MgGeP2 (space group I-42d), -2% biaxial strain in the (100) plane / HISS+SOC / computed smallest direct gap: 2.198 eV / energy relative to the unstrained cell: 6.476 meV/atom / mean in-plane stress, positive in tension: -2.436 GPa [expt.: unstrained MgGeP2 (sphalerite, F-43m): band gap = 2.0 eV]
CuCoSnS4 (space group Imma) / r2SCAN with spin–orbit coupling (remark: The undoped crystal's own electrons and holes change the coefficient by 10 μV/K or more up to 10¹⁹ per cm³ at 600 K and up to 10²⁰ at 900 K, and the second set's often at heavier doping and lower temperature too. Those values, of which some even have their sign reversed, hang on the gap, and on giving electrons and holes the same relaxation time. r2SCAN usually makes a gap too narrow) / undoped conductivity over relaxation time (a, 300 K): 9.1e-05 ×10¹⁸ per Ω m s / undoped conductivity over relaxation time (a, 600 K): 0.062 ×10¹⁸ per Ω m s / undoped conductivity over relaxation time (a, 900 K): 0.72 ×10¹⁸ per Ω m s / undoped conductivity over relaxation time (b, 300 K): 0.00010 ×10¹⁸ per Ω m s / undoped conductivity over relaxation time (b, 600 K): 0.075 ×10¹⁸ per Ω m s / undoped conductivity over relaxation time (b, 900 K): 0.87 ×10¹⁸ per Ω m s
Sr2GeO4 (space group P2_1/c), substitutional vanadium on the Ge site / HSE06 / emission width at 300 K (hole capture at charge 0): 0.80 eV
Zr4PS5 (space group F222) / r²SCAN / volume: 21 Å³ per atom
SrCrO4 (space group P2_1/c), on the r2SCAN structure / HSE06 with spin-orbit coupling / computed least direct gap: 4.31 eV
LaAuN (space group I4/mmm) / r²SCAN / shear modulus: 18.8 GPa / Young's modulus: 52.7 GPa / Poisson ratio: 0.40 / density: 9.31 g/cm³ / hydrostatic bulk modulus: 88.1 GPa / universal anisotropy index: 33
La2Ni2Pd (space group P4/mbm) / r²SCAN / interband ε2 (0.5 eV): 85 / interband ε2 (0.75 eV): 45 / interband ε2 (1 eV): 34 / interband ε2 (1.25 eV): 27 / interband ε2 (1.5 eV): 25 / interband ε2 (2 eV): 21
Zr2Ni (space group C2/m) / r²SCAN / energy of formation: -0.3 eV per atom [expt.: Zr2Ni (I4/mcm): formation enthalpy = -93.61 kJ/mol (298 K, direct synthesis calorimetry)]
CaTaN2 (space group Fd-3m) / r²SCAN / least plasma energy over polarisations: 4.28 eV / ratio of the second-greatest to the greatest of the three principal plasma energies: 1 / share of sunlight that a flat surface absorbs: 50 % / transmittance of daylight through a film 10 nm thick: 78 % / plasmonic quality −ε1/ε2 at 633 nm: 1.06 / reflectance at 633 nm: 54 %
K2MgPt2O6 (space group C2/m) / r²SCAN / distance to the next valence band: 0.05 eV
Mn2VO3(PO4) (space group Cm) / r2SCAN+U / computed band gap: 1.6 eV
Y2CuB4O10 (space group P2_1/c) / r2SCAN+U / energy above hull: 2 meV/atom / density: 4.78 g/cm³
Pt2MnIn (space group I4/mmm) / r²SCAN / nearest neighbours (Pt–In): 2.80 Å / nearest neighbours (Pt–Mn): 2.80 Å
Pd3MgO6 (space group Cmmm) / r2SCAN+rVV10 / volume: 11 Å³ per atom
Nb6CP2 (space group C2/m) / r²SCAN / states at the Fermi level: 0.41 per eV per atom
Na2CaHfTe4 (space group P2/m), at 8 GPa / HSE06 / lowest optical phonon at the zone centre (negative if imaginary): 48.11 cm⁻¹
AlN (space group R3m), mobile electrons / HSE06 with spin–orbit coupling / Seebeck coefficient at 600 K (doping 1e+18 per cm³): -579 μV/K / Seebeck coefficient at 600 K (doping 1e+19 per cm³): -382 μV/K / Seebeck coefficient at 600 K (doping 1e+20 per cm³): -193 μV/K / Seebeck coefficient at 600 K (doping 1e+21 per cm³): -54 μV/K
Zr2GeBiTe2 (space group P-4m2) / vdW-DF2 / density of states within about 0.2 eV of the Fermi level: 0.427 states/eV per atom
LaCu5P3 (space group Cmcm) / r²SCAN / permittivity at 633 nm (ε1): 13 / permittivity at 633 nm (ε2): 17
Ni4RhZn5 (space group P4/mmm) / r²SCAN / colour CIELAB (L*): 80 / colour CIELAB (a*): 0.00 / colour CIELAB (b*): 10 / colour CIELAB (C*): 10
K2AgSbS4 (space group Pnn2), K monovacancy (V_K), site 2b at 0 0.5 0.34, in the growth that favours it most / r2SCAN+rVV10 with HSE06 band edges (remark: further charges may be stable) / formation energy with Fermi level at valence band top (charge 0): 1.14 eV / formation energy with Fermi level at valence band top (charge -1): 1.39 eV
MnFe2F6 (space group P4_2/mnm) / HSE06 / electronic permittivity: 2.36 / refractive index: 1.54 / birefringence: 0.015 / reflectance below the gap: 0.045 / electronic polarisability: 8.41 Å³ per formula unit
TaS2 (space group P6_3/mmc) / r2SCAN+rVV10 / computed band gap with spin-orbit coupling: 0.00 eV
TiIr (space group Cmcm) / HISS / volume: 15 Å³ per atom [expt.: TiIr (P4/mmm): volume = 14.74 Å³/atom (diffraction)]